First-principles data

IrPtNiAl3 (space group P4mm); SevenNet-l3i5 (machine-learned potential); elastic constant C44 50.99 GPa; Poisson's ratio from the Hill-averaged bulk and shear moduli 0.432; polycrystalline P-wave velocity 4.579 km/s; polycrystalline transverse sound velocity 1.585 km/s; Debye temperature Θ_D from the average sound velocity 224.6 K
PtAlCu2 (space group I-4m2); MACE-MPA-0 (machine-learned potential); elastic constant C44 79.01 GPa; Poisson's ratio from the Hill-averaged bulk and shear moduli 0.352; polycrystalline P-wave velocity 4.574 km/s; polycrystalline transverse sound velocity 2.185 km/s; Debye temperature Θ_D from the average sound velocity 308.7 K
chalcopyrite copper indium sulfide (space group I-42d); GGA-PBEsol; elastic constant C44 38.72 GPa; Poisson's ratio from the Hill-averaged bulk and shear moduli 0.343; polycrystalline P-wave velocity 4.791 km/s; polycrystalline transverse sound velocity 2.342 km/s; Debye temperature Θ_D from the average sound velocity 284.9 K; vs experiment: Debye temperature = 273 K (roquesite, extrapolated to 0 K)
CsCl-type nickel beryllide; GGA-PBEsol; elastic constant C44 149.1 GPa; Poisson's ratio from the Hill-averaged bulk and shear moduli 0.283; polycrystalline P-wave velocity 7.117 km/s; polycrystalline transverse sound velocity 3.913 km/s; Debye temperature Θ_D from the average sound velocity 633.3 K
tungsten (W) (space group Im-3m); GGA-PBE; elastic constant C44 144.8 GPa; Poisson's ratio from the Hill-averaged bulk and shear moduli 0.289; polycrystalline P-wave velocity 5.162 km/s; polycrystalline transverse sound velocity 2.811 km/s; Debye temperature Θ_D from the average sound velocity 370.4 K; vs experiment: C44 = 160 GPa (bcc), Poisson's ratio = 0.28 (polycrystal, 295 K), longitudinal speed of sound = 5410 m/s, transverse speed of sound = 2840 m/s (bcc), Debye temperature = 315 K (average value)
PtCuAl (space group P3m1); EAM (force field) (remark: doubtful: it relaxed to a cell whose proportions differ from the given one's by over 8%); elastic constant C44 39.13 GPa; Poisson's ratio from the Hill-averaged bulk and shear moduli 0.359; polycrystalline P-wave velocity 4.297 km/s; polycrystalline transverse sound velocity 2.016 km/s; Debye temperature Θ_D from the average sound velocity 280.4 K
InAl2NAs2 (space group I-4m2); GGA-PBE; elastic constant C44 40.50 GPa; Poisson's ratio from the Hill-averaged bulk and shear moduli 0.302; empirical-model Hv 5.335 GPa; polycrystalline P-wave velocity 5.173 km/s; polycrystalline transverse sound velocity 2.753 km/s; Debye temperature Θ_D from the average sound velocity 338.8 K
CsCl-type YTl; GGA-PBE; elastic constant C44 31.42 GPa; Poisson's ratio from the Hill-averaged bulk and shear moduli 0.355
Al2SbP (space group R-3m); PET-OMAD-S (machine-learned potential); elastic constant C44 43.60 GPa; Poisson's ratio from the Hill-averaged bulk and shear moduli 0.309; polycrystalline P-wave velocity 5.309 km/s; polycrystalline transverse sound velocity 2.791 km/s; Debye temperature Θ_D from the average sound velocity 347.3 K
LaRuC (space group P4/nmm); PET-MAD-S 1.6 (machine-learned potential); elastic constant C44 31.84 GPa; Poisson's ratio from the Hill-averaged bulk and shear moduli 0.288; polycrystalline P-wave velocity 4.720 km/s; polycrystalline transverse sound velocity 2.577 km/s; Debye temperature Θ_D from the average sound velocity 319.1 K
silver (Ag) (space group Fm-3m); GGA-PBE; elastic constant C44 41.63 GPa; Poisson's ratio from the Hill-averaged bulk and shear moduli 0.363; polycrystalline P-wave velocity 3.570 km/s; polycrystalline transverse sound velocity 1.656 km/s; Debye temperature Θ_D from the average sound velocity 212.5 K; vs experiment: C44 = 46 GPa (fcc, single crystal), Poisson's ratio = 0.38 (bulk), longitudinal speed of sound = 3.65 km/s (polycrystal, 295 K), transverse speed of sound = 1.59 km/s (polycrystal, 293 K), Debye temperature = 215 K (fcc)
Ba2SbF (space group P4/mmm); GGA-PBEsol; elastic constant C44 19.30 GPa; Poisson's ratio from the Hill-averaged bulk and shear moduli 0.237; polycrystalline P-wave velocity 3.602 km/s; polycrystalline transverse sound velocity 2.115 km/s; Debye temperature Θ_D from the average sound velocity 216.3 K
YScInN3 (space group I4mm); PET-MAD-S 1.6 (machine-learned potential); elastic constant C44 122.3 GPa; Poisson's ratio from the Hill-averaged bulk and shear moduli 0.237; polycrystalline P-wave velocity 7.240 km/s; polycrystalline transverse sound velocity 4.250 km/s; Debye temperature Θ_D from the average sound velocity 597.1 K
Al6NAs5 (space group P3m1); GFN1-xTB (tight binding) (remark: doubtful: the cell is unstable against strain in DFT); elastic constant C44 20.25 GPa
defect chalcopyrite cadmium gallium telluride; PET-OMAD-S (machine-learned potential); elastic constant C44 26.03 GPa; maximum zone-centre phonon frequency ω_max of the modelled cell 216.4 cm⁻¹; Poisson's ratio from the Hill-averaged bulk and shear moduli 0.246; polycrystalline P-wave velocity 3.018 km/s; polycrystalline transverse sound velocity 1.751 km/s; Debye temperature Θ_D from the average sound velocity 183.5 K
GaBP2 (space group P-4m2); LDA; elastic constant C44 100.2 GPa; Poisson's ratio from the Hill-averaged bulk and shear moduli 0.226; empirical-model Hv 12.54 GPa; polycrystalline P-wave velocity 7.808 km/s; polycrystalline transverse sound velocity 4.645 km/s; Debye temperature Θ_D from the average sound velocity 615.8 K